[experimental] LiRuF6 (R-3, hexagonal axes, Z = 3, 299 K, synchrotron powder XRD): volume of the unit cell = 301.5 Å³, or 12.56 Å³ per atom
[experimental] PuNi5 (CaZn5 type, P6/mmm, Z = 1): volume of the unit cell = 81.54 Å³, or 13.59 Å³ per atom
[experimental] Cs2NaAmCl6 (Fm-3m, Z = 4, X-ray powder diffraction): volume of the unit cell = 1279 Å³, or 31.97 Å³ per atom
[experimental] BH7C4N2O2F2 (P21/c, Z = 4, 120 K, diffraction): volume of the unit cell = 688.4 Å³, or 9.56 Å³ per atom
[experimental] Ti3AlC2 (312 MAX phase, hexagonal, P63/mmc, 12 atoms per cell, 300 K, powder XRD): volume of the unit cell = 152 Å³, or 12.67 Å³ per atom
[experimental] ZrP (β, γ'-MoC type, P63/mmc, Z = 4): volume of the unit cell = 146.7 Å³, or 18.34 Å³ per atom
[experimental] Mg2Si (fluorite, Fm-3m, Z = 4): volume of the unit cell = 258.5 Å³, or 21.54 Å³ per atom
[experimental] C4H7N9 (P21/c, 80 atoms per cell, 200 K, diffraction): volume of the unit cell = 786.5 Å³, or 9.83 Å³ per atom
[experimental] NbCr2 (Fd-3m, Z = 8, polycrystal, powder X-ray diffraction): volume of the unit cell = 341.6 Å³, or 14.24 Å³ per atom
[experimental] Sr3Ir2O7 (orthorhombic Ruddlesden-Popper n=2, Bbeb, Ccce, Z = 4, single crystal, 295 K, Bbeb setting, synchrotron single-crystal x-ray diffraction): volume of the unit cell = 634.3 Å³, or 13.22 Å³ per atom
[experimental] CoMnO3 (ilmenite, R-3, hexagonal axes, 30 atoms per cell, 298 K): volume of the unit cell = 288.9 Å³, or 9.63 Å³ per atom
[experimental] C2H2O2N (P21/c, Z = 4, 296 K, diffraction): volume of the unit cell = 307.6 Å³, or 10.99 Å³ per atom
[experimental] Gd2Mo2C3 (C2/m, 14 atoms per cell, 293 K, diffraction): volume of the unit cell = 211 Å³, or 15.07 Å³ per atom
[experimental] TlPO4 (Cmcm, Z = 4, X-ray diffraction): volume of the unit cell = 305.6 Å³, or 12.73 Å³ per atom
[experimental] Ta2C (hcp, P-3m1, 3 atoms per cell): volume of the unit cell = 41.27 Å³, or 13.76 Å³ per atom
[experimental] CaBi6P4O20 (P-1, 31 atoms per cell, 293 K, diffraction): volume of the unit cell = 415.7 Å³, or 13.41 Å³ per atom
[experimental] As3Rh (Im-3, 32 atoms per cell, diffraction): volume of the unit cell = 603.5 Å³, or 18.86 Å³ per atom
[experimental] Cs7Fe4F15 (P21/c, Z = 2, diffraction): volume of the unit cell = 1033 Å³, or 19.86 Å³ per atom
[experimental] LiMgPtSb (filled zincblende type, F-43m, Z = 4): volume of the unit cell = 251 Å³, or 15.69 Å³ per atom
[experimental] NaW6NCl18 (P63/m, Z = 2, diffraction): volume of the unit cell = 1206 Å³, or 23.20 Å³ per atom
[experimental] Rb3Mo2Cl9 (P63/mmc, 28 atoms per cell, diffraction): volume of the unit cell = 755.9 Å³, or 27.00 Å³ per atom
[experimental] B3Rh7 (Fe3Th7 type, P63mc, Z = 2): volume of the unit cell = 231 Å³, or 11.55 Å³ per atom
[experimental] AgInSe2 (I-42d, 16 atoms per cell, powder, X-ray diffraction): volume of the unit cell = 436.4 Å³, or 27.28 Å³ per atom
[experimental] DyMg (Pm-3m, Z = 1, diffraction): volume of the unit cell = 54.27 Å³, or 27.13 Å³ per atom
[experimental] H3CN2O (P21/c, 28 atoms per cell, 296 K, diffraction): volume of the unit cell = 235.9 Å³, or 8.43 Å³ per atom
[experimental] DySb (cubic, Fm-3m, 8 atoms per cell): volume of the unit cell = 232.6 Å³, or 29.08 Å³ per atom
[experimental] H8SN2O4 (Pna21, Z = 4, 180 K, diffraction): volume of the unit cell = 496.2 Å³, or 8.27 Å³ per atom
[experimental] PbH4C4O6 (P212121, Z = 4, 295 K, diffraction): volume of the unit cell = 590.7 Å³, or 9.85 Å³ per atom
[experimental] FeSb2O4 (P42/mbc, 28 atoms per cell): volume of the unit cell = 438.8 Å³, or 15.67 Å³ per atom
[experimental] RbAg3Te2 (C2/m, 24 atoms per cell, diffraction): volume of the unit cell = 683.2 Å³, or 28.47 Å³ per atom
[experimental] Mg3Cr2Si3O12 (Ia-3d, 160 atoms per cell, diffraction): volume of the unit cell = 1577 Å³, or 9.86 Å³ per atom
[experimental] Eu2O3 (I213, 80 atoms per cell, diffraction): volume of the unit cell = 1274 Å³, or 15.92 Å³ per atom